Simulation summary

## ZnSc2Se4O12 (space group Pc)
r2SCAN meta-GGA results
dE_g/dP: -6.5 meV/GPa
theoretical band-gap deformation potential dE_g/d ln V: 0.26 eV
theoretical hydrostatic deformation potential of the lowest direct gap (dE/d ln V): -0.03 eV
bulk modulus −V(∂P/∂V): 39.8 GPa

## Zn2PdO4 (space group P4122)
r2SCAN meta-GGA results
dE_g/dP: 5.3 meV/GPa
theoretical band-gap deformation potential dE_g/d ln V: -0.94 eV
theoretical hydrostatic deformation potential of the lowest direct gap (dE/d ln V): -1.26 eV
bulk modulus −V(∂P/∂V): 177 GPa

## NbNaO2 (space group P63/mmc)
r2SCAN meta-GGA results
dE_g/dP: 16.1 meV/GPa
theoretical band-gap deformation potential dE_g/d ln V: -2.55 eV
theoretical hydrostatic deformation potential of the lowest direct gap (dE/d ln V): -1.24 eV
bulk modulus −V(∂P/∂V): 158 GPa

## barium trimolybdate (space group P21/c)
r2SCAN meta-GGA results
dE_g/dP: -5.9 meV/GPa
theoretical band-gap deformation potential dE_g/d ln V: 0.25 eV
theoretical hydrostatic deformation potential of the lowest direct gap (dE/d ln V): -0.21 eV
bulk modulus −V(∂P/∂V): 42.7 GPa

## KCdN3O6 (space group R3)
r2SCAN meta-GGA results
dE_g/dP: -50.4 meV/GPa
theoretical band-gap deformation potential dE_g/d ln V: 1.78 eV
theoretical hydrostatic deformation potential of the lowest direct gap (dE/d ln V): 1.77 eV
bulk modulus −V(∂P/∂V): 35.3 GPa

## defect chalcopyrite mercury gallium sulfide
r2SCAN meta-GGA results
dE_g/dP: 59.4 meV/GPa
theoretical band-gap deformation potential dE_g/d ln V: -2.58 eV
theoretical hydrostatic deformation potential of the lowest direct gap (dE/d ln V): -2.58 eV
bulk modulus −V(∂P/∂V): 43.4 GPa
measured: bulk modulus = 48.4 GPa (powder, high-pressure XRD in methanol-ethanol)

## AgFe2GaTe4 (space group I-42m)
r2SCAN+rVV10 results
dE_g/dP: -25.8 meV/GPa
theoretical band-gap deformation potential dE_g/d ln V: 1.28 eV
theoretical hydrostatic deformation potential of the lowest direct gap (dE/d ln V): 0.94 eV
d ln M/d ln V: 0.35
bulk modulus −V(∂P/∂V): 49.5 GPa

## Na2Cu2ZrS4 (space group C2/m)
r2SCAN meta-GGA results
dE_g/dP: -35.7 meV/GPa
theoretical band-gap deformation potential dE_g/d ln V: 1.87 eV
theoretical hydrostatic deformation potential of the lowest direct gap (dE/d ln V): 1.87 eV
bulk modulus −V(∂P/∂V): 52.6 GPa

## Gd3BiO3 (space group C2/m)
r2SCAN meta-GGA results
dE_g/dP: 16.9 meV/GPa
theoretical band-gap deformation potential dE_g/d ln V: -1.63 eV
theoretical hydrostatic deformation potential of the lowest direct gap (dE/d ln V): -1.87 eV
d ln M/d ln V: 0.02
bulk modulus −V(∂P/∂V): 96.1 GPa

## MoMg3N4 (space group Pmn21)
r2SCAN meta-GGA results
dE_g/dP: 17.0 meV/GPa
theoretical band-gap deformation potential dE_g/d ln V: -2.14 eV
theoretical hydrostatic deformation potential of the lowest direct gap (dE/d ln V): -1.91 eV
bulk modulus −V(∂P/∂V): 126 GPa

## double perovskite La2LiSbO6
r2SCAN meta-GGA results
dE_g/dP: 52.3 meV/GPa
theoretical band-gap deformation potential dE_g/d ln V: -5.00 eV
theoretical hydrostatic deformation potential of the lowest direct gap (dE/d ln V): -6.44 eV
bulk modulus −V(∂P/∂V): 95.6 GPa

## potassium struvite (KMgPO4·6H2O)
r2SCAN+rVV10 results
dE_g/dP: 125 meV/GPa
theoretical band-gap deformation potential dE_g/d ln V: -6.25 eV
theoretical hydrostatic deformation potential of the lowest direct gap (dE/d ln V): -6.90 eV
bulk modulus −V(∂P/∂V): 49.9 GPa